Computed values

r2SCAN meta-GGA predicts that MgNi2O3(O2) in Cmcm has a formation energy per atom of -1.21 eV per atom.
Boltzmann equation in the hybrid HSE06 gives Sr5CaO6 in C2/m a ratio of κ_L along the most conductive direction to that along the least conductive at room temperature (Boltzmann transport, HSE06) of 1.19, a κ_L along the lowest-κ_L direction (HSE06, 300 K) of 5.48 W/mK, a HSE06-BTE average phonon linewidth normalized by frequency at room temperature of 3.18 % and an orientationally averaged κ_ph at room temperature from the BTE with HSE06 force constants of 5.84 W/mK.
r2SCAN+rVV10 shifted to the HSE06 gap predicts that Li3LuBr6 in C2 has a long-wavelength refractive index of 1.85, an electronic contribution to the dielectric constant of 3.42, an index of refraction n for 589 nm light of 1.89, a double refraction at long wavelengths of 0.013, an optical anisotropy Δn (589 nm) of 0.015 and a V_d of 35.
r2SCAN+U shifted to the HSE06 gap gives Ba2LuUO6 in I4/m a refractive index for 589 nm light polarised normal to the c axis of 2.04 and a RI at 589 nm (along c) of 2.06.
r2SCAN+rVV10 predicts that Pnnm CuSe2(001) on I41/amd YVO4(110) (remark: this method failed a lab check: work of separation) has an ideal work of separation of 0.518 J m-2.
r2SCAN meta-GGA predicts that Sc4GeTe2S in P2/m has an unsigned quadrupole coupling constant (QCC) of S of 1.35 MHz and a highest NQR transition frequency for S of 0.701 MHz.
r2SCAN and HSE06 gives Gd7LuO12 in I2_12_12_1 a highest longitudinal piezoelectric constant e of 0.00 C/m2, a maximum longitudinal piezoelectric strain constant of 0.0 pC/N, a highest piezoelectric d constant for shear deformation of 0.2 pC/N, a magnitude of d_h of 0.0 pC/N, a maximum longitudinal piezoelectric voltage coefficient g_33* of 0.2 mV m/N and a largest electromechanical coupling k_t² of 0.0 %.
r2SCAN meta-GGA gives the (001) surface of HfFeSi in Pnma (ending in Hf over Si) a μ_loc (topmost Fe atoms) of 2.61 μB.
vdW-DF3-opt1 predicts that Mo2Si3C5 in R3m (-1.5% axial strain along [0001] at fixed cross-section) has a density of electronic states g(E) within roughly 0.2 eV on either side of the Fermi level of 0.337 states/eV per atom, a strain energy per atom of 3.933 meV atom⁻¹ and a tension-positive uniaxial stress of -7.126 GPa.
r2SCAN meta-GGA gives Cu8SeS5 in F-43m an average Bader volume of Cu of 13.1 Å^3, an average Bader volume of Se of 27.4 Å^3 and an average Bader volume of S of 20.0 Å^3.
r2SCAN with HSE06's shift gives non-crystalline K2O-doped SiO2 (2.6 mol% K2O) (remark: a learned potential made the glass) a computed E_g (Tauc) of 7.818 eV and a real part of the refractive index at 633 nm of 1.452.
r2SCAN meta-GGA gives orthorhombic AgAlO2 (applied [001]–[010] shear of +2.4%) a strain energy per atom of 0.858 meV atom⁻¹ and a shear stress τ of 0.904 GPa.
r2SCAN with HSE06 band edges predicts that the Ta(i) defect in monoclinic ZrO2 in P2_1/c (remark: further charges may be stable) has a ZPL (e⁻ capture at q = +5) of 2.96 eV, a Franck–Condon relaxation energy on electron trapping by the +5 charge state of 0.94 eV, an average phonon energy for electron capture in charge state +5 of 71 meV, a lower bound on the Huang–Rhys factor S for electron capture in charge state +5 of 13.2 and a photoluminescence peak energy for radiative recombination of a conduction-band electron with the defect in charge state +5 of 2.02 eV.
r2SCAN+U gives CaCuGe2O6 in C2/c a net spin moment of 0.00 μB per atom.
r2SCAN+rVV10 predicts that ordered CrSe0.25S0.75 in I4/mmm has a cell volume per atom of 16.6 Å^3/atom.
r2SCAN meta-GGA gives La2AgSi3 in Imm2 a cell volume per atom of 22.5 Å^3/atom.
DFT-LDA predicts that NbPd2 in Immm (+2.4% (001) biaxial strain) has a density of electronic states g(E) within roughly 0.2 eV on either side of the Fermi level of 0.654 states/eV per atom and a mean magnitude of the group velocity on the Fermi surface of 5.103 10⁵ m/s.
r2SCAN+rVV10 with HSE06 band edges predicts that tetragonal MgGeP2 (100) with a cubic KI (100) overlayer has a VBO (film relative to the substrate) of -1.69 eV and a CBO (film relative to the substrate) of 0.94 eV.
r2SCAN + spin-orbit coupling predicts that ZrFe5Ga7 in Imm2 has a spin magnetization μ₀M of 0.72 T.
r2SCAN with HSE06 band edges gives the K(Ba) defect in BaGa2Si2O8 in C2/c (at the chemical potential limit most favorable to the defect) (remark: further charges may be stable) a defect formation energy at mid-gap of 0.42 eV.
DFT (PBEsol) predicts that Fr2NaLiSe2 in P-4m2 (+3% uniaxial strain along [100]) has a median of the energy distribution of optical transitions of 5.163 eV, a strain energy per atom of 2.181 meV atom⁻¹ and a tension-positive uniaxial stress of 0.755 GPa.
r2SCAN+rVV10 predicts that CuI in P-3m1 has an incompressibility of 25 GPa. Experiment gives CuI (F-43m) a bulk modulus of 36.6 GPa (powder, high-pressure neutron diffraction).
r2SCAN+rVV10 with HSE06 band edges gives orthorhombic PdP2O6 (210) with a tetragonal BaTiO3 (100) overlayer a VBO (film relative to the substrate) of 1.57 eV and a CBO (film relative to the substrate) of 0.903 eV.
HSE06 hybrid DFT gives the Vac(Y)–Zr(Y) pair in cubic Y2O3 in Ia-3 (remark: the host may rearrange around Zr_Y–v_Y(+2); the host may rearrange around Zr_Y–v_Y(+1)) a transition level ε(+2/+1) measured from the VBM of 0.67 eV and a transition level ε(+2/+1) measured down from the CBM of 4.99 eV.